Simulation summary

Au [Fm-3m] by PBE -> elastic constant C44 26.43 GPa, Poisson's ratio (Hill average) 0.437, longitudinal speed of sound in a polycrystal 3.008 km/s, transverse speed of sound in a polycrystal 1.007 km/s, elastic Debye temperature 130.3 K [lab value: C44 40 GPa (single crystal), Poisson's ratio 0.42, longitudinal speed of sound 3240 m/s (293 K, hard-drawn), transverse speed of sound 1.2 km/s (polycrystal, 295 K), Debye temperature 162 K (0 K, from elastic constants)]